When FeCaN2 [No. 122] is calculated with r2SCAN, the density ρ is 4.16 g/cc, the E_compound − E_competing phases is 116 meV/atom, the cohesive energy is 4.63 eV atom⁻¹ and the density of states at the Fermi level is 0.31 per eV per atom.
We ran PBE on Ga2RuNb [No. 119] (fixed NbRuAl2 cell) and found that its density of states N(E) averaged over approximately E_F ± 0.2 eV is 0.559 states/eV per atom and its Fermi-surface average of v_F is 3.623 10⁵ m/s.
We ran r2SCAN on half-Heusler MnNiSb [F-43m] and found that its E_f is -0.38 eV atom⁻¹.
We ran PBEsol+DMFT at 600 K on FeNaIO6 [No. 5] (double counting: following, kelvin: 600) and found that its proportion of states on the magnetic ions at that gap's poorer edge is 40 %.
We ran PBE on InB3N4 [P-43m] (-0.75% biaxial strain in the (001) plane) and found that its calculated direct gap E_g,dir is 3.346 eV.
When Li2TiCl6 [C2/m] is calculated with r2SCAN+rVV10, the static dielectric constant ε_0 is 8.9.
We ran r2SCAN+rVV10 on CdLi2GeTe4 [No. 82] and found that its density ρ is 4.74 g/cc, its E_compound − E_competing phases is 11 meV/atom and its cohesive energy is 2.91 eV atom⁻¹.
When B2 CsCl is calculated with PBEsol, the bulk modulus is 19 GPa. As measured, CsCl (Pm-3m) has a bulk modulus of 17.3 GPa (CsCl structure, 300 K).
When a two-dimensional (2D) nanosheet of GeSe (ε_biax = -1.5% in plane) is calculated with PBE, the ionisation energy is 4.68 eV.
When Hf4CuSi4 [C2/m] is calculated with r2SCAN, the average volume per atom is 16.3 Å³/atom. As measured, it has a volume of 16.43 Å³/atom (296 K, diffraction).
When a neutral vacancy on the magnesium sublattice (V_Mg) (site 1 of 2) in FeMg3B8 [No. 65] (periodic cell with 24 atoms) is calculated with PBE, the density of states N(E) averaged over approximately E_F ± 0.4 eV is 0.325 states/eV per atom, the spin polarization near E_F is -6.79 %, the total spin moment m_s of the cell is 2.406 μ_B and the max. atomic spin moment m_s is 1.722 μ_B.
We ran r2SCAN+rVV10 on PaF5 [No. 85] and found that its density ρ is 7.39 g/cc, its E_compound − E_competing phases is -196 meV/atom and its cohesive energy is 5.89 eV atom⁻¹. Experimentally, PaF5 (tetragonal, I-42d) has a density of 6.28 g/cm³.
When PoCl4 [No. 141] is calculated with r2SCAN, the E_f is -0.77 eV atom⁻¹.
We ran PET-MAD (on structures that it relaxed, not DFT) on Cu2Ba3Li3P2(0001) surface [No. 160] and found that its E_a(N2(g) dissociative adsorption, MLIP//MLIP) is 1.23 eV and its ΔE‡(N2* dissociation, MLIP//MLIP) is 1.75 eV.
We ran PBE on ordered Sc0.5Ga0.5N [No. 166] (remark: doubtful) and found that its hole effective mass m_h* harmonically averaged over directions is 0.638 m_0.
When CuRh3 [Pm-3m] is calculated with rSCAN (remark: doubtful), the density of states N(E) averaged over approximately E_F ± 0.4 eV is 1.390 states/eV per atom.
We ran r2SCAN on GeOsS [No. 31] and found that its average volume per atom is 16.1 Å³/atom.
When B3 BeS is calculated with r2SCAN, at 300 K with vibrations, the r2SCAN volume at room temperature including vibrational effects is 14.61 Å³/atom.
When 2H-Si ([11-20] axis strained uniaxially by +1%) is calculated with HSE06, the calculated E_g is 0.84 eV. Experimentally, unstrained Si (4-layer polytype, P63/mmc) has a band gap of 1.2 eV (optical transmission).
When InTi7 [No. 187] is calculated with r2SCAN, the shear modulus is 45 GPa and the Young's modulus is 120 GPa.
When LiAlC2N4 [No. 15] is calculated with r2SCAN, the static dielectric constant ε_0 is 10.0.
When BiSCl [No. 11] is calculated with DD-RSH-CAM with spin-orbit coupling, the calculated lowest direct band-to-band transition energy minus band gap in DD-RSH-CAM is 0.29 eV.
We ran HSE06 on ZrCaLi2F8 [No. 82] and found that its calculated smallest valence-to-conduction band separation at the same k-point is 8.65 eV, its density ρ is 3.57 g/cc and its E_compound − E_competing phases is -13 meV/atom.
When Tl4NaO2I [No. 140] is calculated with HSE06, the calculated E_g is 1.20 eV.